First-principles data

At the r²SCAN with HSE06 band edges level, a silver-on-indium antisite defect in Ag2InGaS4 [I-4, #82] (in the growth environment that most promotes this defect) shows an E_f(q = -2, E_F = E_VBM) of 3.19 eV.
According to r²SCAN+U, KNaMnO2 [Cccm, #66] has a V/N of 15.5 Å^3/atom.
According to r²SCAN+rVV10, Cu(100) covered by ScS(100), fit 3 has an interfacial work of separation of 1.65 J/m^2, a shortest interatomic distance across the interface of 2.44 angstrom and a work function difference (film minus the substrate) of -1.83 eV.
At the r2SCAN level, Ba2YScO5 [Cmc21, #36] (remark: without LO-TO splitting) shows a highest optical phonon frequency at Γ of 636 cm-1.
According to r2SCAN, MoAgZn2 [P4/mmm, #123] has a Mo 4d PDOS per atom integrated over occupied states of 5.7, a Mo 4d-band center vs. E_F (occupied states) of -2.41 eV, an Ag 4d PDOS per atom integrated over occupied states of 9.9, an Ag 4d-band center vs. E_F (occupied states) of -5.25 eV, a Zn 3d PDOS per atom integrated over occupied states of 10 and a Zn 3d-band center vs. E_F (occupied states) of -7.54 eV.
At the r2SCAN level, cubic SrZrO3 [Pm-3m] shows a bulk elastic modulus of 167 GPa. When SrZrO3 (Pnma) is measured, the bulk modulus is 157 GPa (powder, quoted from McKnight et al. and Knight and Bull).
According to r²SCAN+U+rVV10, W6PCl17 [C2, #5] (temperature: 300 K) has a median v_g of heat-carrying phonons along the κ_max direction of 1.0 km/s and a median τ_ph (heat carriers, highest-κ direction) of 13 ps.
According to r²SCAN + spin-orbit coupling, free holes in Mg5CdO6 [C2/m, #12] has a Seebeck coefficient (1e+18 cm⁻³ doping, 300 K) of 564 μV K⁻¹, a Seebeck coefficient (1e+19 cm⁻³ doping, 300 K) of 367 μV K⁻¹, a Seebeck coefficient (1e+20 cm⁻³ doping, 300 K) of 182 μV K⁻¹ and a Seebeck coefficient (1e+21 cm⁻³ doping, 300 K) of 58 μV K⁻¹.
According to r²SCAN + spin-orbit coupling, platinous oxide [P42/mmc, #131] (remark: The undoped crystal's own electrons and holes change the coefficient by 10 μV/K or more up to 10²⁰ per cm³ at 300 K, up to 10²¹ at 600 K and up to 10²¹ at 900 K, and the second set's often at heavier doping and lower temperature too. Those values hang on the overlap, and on giving electrons and holes the same relaxation time. r2SCAN can close a real gap) has a σ_a/τ (undoped, 300 K) of 9.3 ×10¹⁸ per Ω m s, a σ_a/τ (undoped, 600 K) of 18 ×10¹⁸ per Ω m s, a σ_a/τ (undoped, 900 K) of 30 ×10¹⁸ per Ω m s, an intrinsic σ/τ along c at 300 K of 5.5 ×10¹⁸ per Ω m s, an intrinsic σ/τ along c at 600 K of 9.7 ×10¹⁸ per Ω m s and an intrinsic σ/τ along c at 900 K of 15 ×10¹⁸ per Ω m s.
According to r²SCAN+rVV10, SrCmI4 [C2/c, #15] has a Cm-site μ_spin magnitude (incl. SO coupling) of 6.73 μ_B.
At the r²SCAN+rVV10 with HSE06 band edges level, Sn on Bi's site in Bi2O2Se [C2/c] shows a (1+/1−) thermodynamic transition level above the valence band edge of 1.17 eV and a (1+/1−) thermodynamic transition level below the conduction band edge of 0.45 eV.
According to PBEsol, TaCo2Sb2 [P-3m1, #164] has a V/N of 19.8 Å^3/atom.
At the r²SCAN+rVV10 level, K4La3YS8 [R-3m, #166] shows a heat of formation of -2.20 eV per atom.
At the PBEsol level, Na2BiFeO4 [P2/m] shows a heat of formation of -1.34 eV per atom.
At the r²SCAN+U level, KFeHBP2O9 [P-1, #2] shows a mean Bader charge on potassium atoms of 0.89 e, a mean Bader charge on iron atoms of 2.07 e, a mean Bader charge on hydrogen atoms of 0.62 e, a mean Bader charge on boron atoms of 2.46 e, a mean Bader charge on phosphorus atoms of 3.90 e and a mean Bader charge on oxygen atoms of -1.54 e.
According to r²SCAN + spin-orbit coupling, TiCoPtZn [F-43m, #216] has an orbital contribution to the Pt magnetic moment with spins oriented along the a axis of 0.008 μ_B.
At the HSE06 level, CuIn2BiSe2 [I-4m2, #119] shows a heat of formation of -0.34 eV per atom.
At the r2SCAN level, MgPt3Ga2 [P6/mmm, #191] (remark: metallic, and in good metals electrons carry most of the heat) shows a K/G of 2.19, a compressional wave velocity of 4.56 km/s, a shear-wave speed c_s of 2.43 km/s, an average sound speed v_avg of 2.71 km/s, a Debye temp. of 309 K and a lower limit of lattice thermal conductivity of 0.77 W m-1 K-1.
At the r2SCAN level, Hf3Nb2Fe5Sb5 [Imm2, #44] shows a V/N of 18.4 Å^3/atom.
According to r2SCAN, 51R-carborundum has a ΔE_hull of 0.0 meV atom⁻¹, a cohesive energy of the solid of 6.44 eV per atom and a theoretical density of 3.22 g/cc. As measured, it has a density of 3.218 g/cm³ (51R, 300 K). As measured, SiC (phase not stated) has a cohesive energy of 1230 kJ/mol.
According to r²SCAN+rVV10, Bi2O3 [Pbcn] has a ΔE_hull of 48 meV atom⁻¹, a cohesive energy of the solid of 4.03 eV per atom, a theoretical density of 9.08 g/cc and a formation energy E_f calculated with spin–orbit coupling (SOC) of -1.129 eV per atom. Experimentally, Bi2O3 (P21/c) has a cohesive energy of 3.61 eV per atom (heats of formation) and a formation enthalpy of -577 kJ/mol (298 K). Experimentally, Bi2O3 (bismite, P21/c) has a density of 9 g/cm³.
At the SCAN level, PbSnSSe [R3m] (remark: doubtful: it includes the strain energy of another functional's geometry) shows a heat of formation of -0.47 eV per atom.
According to r2SCAN, Zr2N2S [P63/mmc, #194] has a mean onsite force constant of the zirconium atoms of 290 N/m, a mean onsite force constant of the nitrogen atoms of 250 N/m and a mean onsite force constant of the sulfur atoms of 127 N/m.
At the r2SCAN level, Pt2Ag2Hg [I4/mmm] (no spin) shows a theoretical density of 15.84 g/cc, a cohesive energy of the solid of 3.52 eV per atom and a DOS at the Fermi level of 0.32 per eV per atom.
At the r²SCAN+rVV10 level, Fm-3m BaO(100) on Pm-3m CsPbCl3(100) shows an interfacial work of separation of 0.696 J/m^2, a shortest interatomic distance across the interface of 2.52 angstrom and a dipole potential step across the interface of -2.27 eV.
According to HSE06, the trigermanium tetranitride(310) surface [I-43d, #220] (Ge termination above 2 Ge, from the bulk band edges) has a CBM depth below vacuum of 2.76 eV.
According to SOGGA, CrCu5 [Cmmm, #65] (remark: not the ground state) has a N(E) within ~0.2 eV of E_F of 0.497 states/eV per atom, a spin polarisation near the Fermi level of 5.81 % and a largest single-site spin moment (m_max) of 3.093 μ_B.
According to r2SCAN, Li4YNp3Se8 [R-3m] has a V/N of 24.4 Å^3/atom.
According to HSE06 + spin-orbit coupling, electrons in Mg2Ge3O8 [C2/m] has a Seebeck coefficient (1e+18 cm⁻³ doping, 300 K) of -358 μV K⁻¹, a Seebeck coefficient (1e+19 cm⁻³ doping, 300 K) of -172 μV K⁻¹ and a Seebeck coefficient (1e+20 cm⁻³ doping, 300 K) of -49 μV K⁻¹.
According to r²SCAN+rVV10, YGe(111) covered by In(101) has an interfacial work of separation of 1.36 J/m^2, a shortest interatomic distance across the interface of 2.82 angstrom and a work function difference (film minus the substrate) of 0.253 eV.
At the GW (G₀W₀@r²SCAN) level, ZrSiC2 [P3m1] (+2.4% biaxial strain in the (0001) plane) shows a calculated smallest direct gap of 1.469 eV.
According to PBEsol, Hg4ZnSeTe4 [I-4m2] has a min. optical phonon freq. at Γ (imag. as negative) of 17.86 cm-1.